First-principles data

Within DFT (r2SCAN), Cs₂U₃Po₂O₁₄ (P1̄) is found to have an energy above hull of 20 meV/atom, a cohesive energy of 5.46 eV/atom, a density of 6.71 g/cm³ and a formation energy with spin-orbit coupling of -2.482 eV/atom. Within r²SCAN+rVV10, CsSmGeSe₄ (P2₁2₁2₁) is found to have a volume of 31.0 Å³ per atom. As measured, it has a volume of 31.04 Å³/atom (298 K, diffraction). Fe₃OF₅ (C2/m) was studied in r²SCAN+U, where its bulk over shear modulus equals 2.85, its longitudinal sound speed equals 6.39 km/s, its transverse sound speed equals 3.12 km/s, its mean sound speed equals 3.51 km/s, its Debye temperature equals 459 K and its minimum lattice thermal conductivity equals 1.4 W/(m K). SrPd₃Be₂ (P6/mmm) was studied in DFT (r2SCAN), where its field gradient Vzz (Sr) equals 9.12 ×10²¹ V/m², its field gradient's asymmetry (Sr) equals 0.00, its quadrupole coupling size (Sr) equals 67.3 MHz, its highest NQR line (Sr) equals 11.2 MHz, its field gradient Vzz (Pd) equals -12.4 ×10²¹ V/m² and its field gradient's asymmetry (Pd) equals 0.18.